Computed values

We ran r2SCAN+U+rVV10 on cubic Cs<sub>2</sub>AgFeCl<sub>6</sub> and found that its mean field temperature is 90 K, its Curie Weiss temperature is -271 K, its magnon bandwidth is 19 meV and its fastest magnon speed is 14 km/s. We ran r2SCAN+U+rVV10 on TlMgTiBr<sub>6</sub> (Cc, monoclinic) and found that its magnetisation is 0.041 T. When BaCu<sub>4</sub>Sb<sub>2</sub> (R-3m, rhombohedral) is calculated with r2SCAN, the field gradient Vzz (Ba) is -5.76 ×10²¹ V/m², the field gradient's asymmetry (Ba) is 0.00, the quadrupole coupling size (Ba) is 32.9 MHz, the highest NQR line (Ba) is 16.4 MHz, the field gradient Vzz (Sb) is -1.68 ×10²¹ V/m² and the field gradient's asymmetry (Sb) is 0.00. When GaSe (Fm-3m) is calculated with r2SCAN, the formation energy is -0.39 eV per atom. Measurements on GaSe (P-6m2) find a formation enthalpy of -159 kJ/mol, or -0.824 eV/atom (298 K). We ran the RPA on formation and cohesion (on r2SCAN's orbitals) on zinc-blende HgSe (F-43m) and found that its cohesive energy by the RPA is 1.61 eV per atom and its formation energy by the RPA is -0.23 eV per atom. As measured, it has a cohesive energy of 1.82 eV per atom (298 K) and a formation enthalpy of -59.413 kJ/mol (sphalerite, 298 K). When Cs2SnBr4I2 (I4/mmm) is calculated with r2SCAN+rVV10, the volume is 37.9 Å³ per atom. We ran r2SCAN+U+rVV10 on RbCrVI<sub>6</sub> (P312, trigonal) and found that its Curie temperature is 53 K, its mean field temperature is 136 K, its Curie Weiss temperature is 136 K and its magnon bandwidth is 43 meV. We ran r2SCAN on ZnBeS2 (Pmn21) (remark: signs depend on the cell's orientation) and found that its piezoelectric stress coefficient (e15) is 0.07 C/m², its piezoelectric stress coefficient (e24) is 0.02 C/m², its piezoelectric stress coefficient (e31) is 0.02 C/m², its piezoelectric stress coefficient (e32) is -0.04 C/m² and its piezoelectric stress coefficient (e33) is -0.02 C/m². We ran HSE06 on PdCuGa<sub>2</sub> (Fm-3m, cubic) (remark: doubtful: it includes the strain energy of another functional's geometry) and found that its formation energy is -0.40 eV per atom. We ran r2SCAN+D3(BJ)-ATM on C<sub>5</sub>H<sub>11</sub>NO<sub>2</sub> (P2<sub>1</sub>/c, monoclinic) (under an applied pressure of 2 GPa) and found that its calculated smallest direct gap is 6.379 eV. We ran r2SCAN+rVV10 on Cs3RbAg2As2 (Pm) and found that its distance to the next valence band is 0.39 eV. When a-Si:H (88 at.% Si and 12 at.% H, density 2.099 g/cm³) is calculated with r2SCAN+rVV10 (remark: a learned potential made the glass; this method failed its lab check; its conductivities tend to be low), the Allen-Feldman thermal conductivity (100 K) is 0.396 W/(m K), the Allen-Feldman thermal conductivity (150 K) is 0.514 W/(m K), the Allen-Feldman thermal conductivity (200 K) is 0.581 W/(m K), the Allen-Feldman thermal conductivity (250 K) is 0.620 W/(m K), the Allen-Feldman thermal conductivity (400 K) is 0.672 W/(m K) and the Allen-Feldman thermal conductivity (500 K) is 0.686 W/(m K). We ran HSE06+SOC on AgRhS<sub>2</sub> (R-3m, rhombohedral) and found that its undoped Seebeck coefficient (900 K) is -670 μV/K. We ran r2SCAN+U on Rb2NaNpO4 (P2/m) and found that its nearest neighbours (Np–O) is 1.98 Å, its nearest neighbours (Na–O) is 2.43 Å and its nearest neighbours (Rb–O) is 2.77 Å. We ran r2SCAN+rVV10 on KNI (P21/c) and found that its mean Bader basin volume (K) is 22.8 Å³, its mean Bader basin volume (N) is 18.3 Å³ and its mean Bader basin volume (I) is 62.5 Å³. We ran r2SCAN on YCoNiGe2 (I-4m2) and found that its field gradient Vzz (Y) is -1.71 ×10²¹ V/m², its field gradient's asymmetry (Y) is 0.00, its field gradient Vzz (Co) is -2.60 ×10²¹ V/m², its field gradient's asymmetry (Co) is 0.00, its quadrupole coupling size (Co) is 26.4 MHz and its highest NQR line (Co) is 5.66 MHz. When La<sub>6</sub>As<sub>3</sub>P<sub>2</sub>O (C2/m, monoclinic) is calculated with r2SCAN+rVV10, the field gradient Vzz (P) is -0.33 ×10²¹ V/m², the field gradient's asymmetry (P) is 0.70, the field gradient Vzz (O) is 1.15 ×10²¹ V/m², the field gradient's asymmetry (O) is 0.81, the quadrupole coupling size (O) is 0.710 MHz and the highest NQR line (O) is 0.194 MHz. When FeCo (Imma) is calculated with r2SCAN, the mean Bader basin volume (Fe) is 11.1 Å³ and the mean Bader basin volume (Co) is 11.7 Å³. When Ag2CuFeO4 (P2/m) is calculated with r2SCAN+U and HSE06, the electronic permittivity is 8.41, the ionic permittivity is 5.13, the refractive index is 2.90, the birefringence is 0.371, the reflectance below the gap is 0.237 and the electronic polarisability is 16.4 Å³ per formula unit. We ran r2SCAN+rVV10 on amorphous As30Ge20Sn15Te35 (remark: a learned potential made the glass; its conductivities tend to be high) and found that its Cahill-Pohl minimum thermal conductivity at 300 K is 0.31 W/(m K), its Cahill-Pohl minimum thermal conductivity at high temperature is 0.32 W/(m K), its longitudinal speed of sound is 2.62 km/s and its transverse speed of sound is 1.44 km/s. When tetragonal InTe (I4/mcm) is calculated with r2SCAN+SOC (remark: The undoped crystal's own electrons and holes change the coefficient by 10 μV/K or more up to 10¹⁹ per cm³ at 300 K, up to 10²⁰ at 600 K and up to 10²⁰ at 900 K, and the second set's often at heavier doping and lower temperature too. Those values, of which some even have their sign reversed, hang on the overlap, and on giving electrons and holes the same relaxation time. r2SCAN can close a real gap. HSE06 gives these bands a gap of 0.15 eV), the undoped conductivity over relaxation time (300 K) is 2.8 ×10¹⁸ per Ω m s, the undoped conductivity over relaxation time (600 K) is 5.7 ×10¹⁸ per Ω m s and the undoped conductivity over relaxation time (900 K) is 9.2 ×10¹⁸ per Ω m s. When EuAgW<sub>2</sub>O<sub>8</sub> (C2/m, monoclinic) is calculated with r2SCAN, the mean Bader charge (Ag) is 0.76 e, the mean Bader charge (Eu) is 2.22 e, the mean Bader charge (W) is 3.07 e and the mean Bader charge (O) is -1.14 e. We ran HSE06 on In<sub>2</sub>Te<sub>5</sub> (I4/m, tetragonal) and found that its calculated smallest direct gap is 1.730 eV. We ran r2SCAN shifted to the HSE06 gap on SrCaMgSi<sub>2</sub>O<sub>7</sub> (P2<sub>1</sub>, monoclinic) and found that its refractive index at long wavelengths is 1.63, its electronic permittivity is 2.66, its refractive index at 589 nm is 1.65, its birefringence at long wavelengths is 0.012, its birefringence at 589 nm is 0.012 and its Abbe number is 66. When amorphous Nb62Bi38 oxide is calculated with r2SCAN+rVV10 (remark: a learned potential made the glass), the electronic dielectric constant is 4.89 and the static dielectric constant is 34.6. When VBe<sub>12</sub> (I4/mmm, tetragonal) is calculated with r2SCAN, the elastic constant (C11) is 381 GPa, the elastic constant (C12) is -5.6 GPa, the elastic constant (C13) is 25.5 GPa, the elastic constant (C33) is 336 GPa, the elastic constant (C44) is 150 GPa and the elastic constant (C66) is 128 GPa. We ran r2SCAN on La<sub>2</sub>Ni<sub>2</sub>Ge (Immm, orthorhombic) and found that its Young's modulus is 69 GPa. When LaGa3O6 (C2/c) (wavelength: 213, thickness: 1200, diameter: 40, bias: 3, gap: HSE06, bands: semilocal, electron mobility: 122) is calculated with HSE06, with r2SCAN's spin-orbit correction (remark: with an input set by hand), the calculated band gap in the photodiode is 4.63 eV. When a neutral Fe vacancy in Ba<sub>3</sub>CaFe<sub>2</sub>O<sub>9</sub> (P-3m1, trigonal) (30-site supercell) is calculated with r2SCAN (remark: doubtful), the net spin moment of the cell is 2 μB. We ran r2SCAN+U on Mg<sub>2</sub>FeF<sub>6</sub> (P4<sub>2</sub>/mnm, tetragonal) (temperature: 300) (remark: without scattering by spins) and found that its lattice thermal conductivity in its best direction at 300 K by the Boltzmann equation in r2SCAN+U is 11.17 W/(m K), its mean lattice thermal conductivity with one isotope of each element at 300 K by the Boltzmann equation in r2SCAN+U is 10.45 W/(m K), its lattice thermal conductivity along a at 300 K by the Boltzmann equation in r2SCAN+U is 9.94 W/(m K), its lattice thermal conductivity along b at 300 K by the Boltzmann equation in r2SCAN+U is 9.94 W/(m K) and its lattice thermal conductivity along c at 300 K by the Boltzmann equation in r2SCAN+U is 11.17 W/(m K). When PbZnMnF<sub>6</sub> (P-31c, trigonal) is calculated with r2SCAN+U, the net magnetic moment is 0.56 μB per atom. We ran r2SCAN on GeSi<sub>2</sub>As<sub>4</sub> (I-42m, tetragonal) and found that its isochoric specific heat at 298 K is 0.367 J/(g K).